Table 5. First ionization energy of some elements
Element	IE (eV)
silicon (Si)	8.15
europium (Eu)	5.67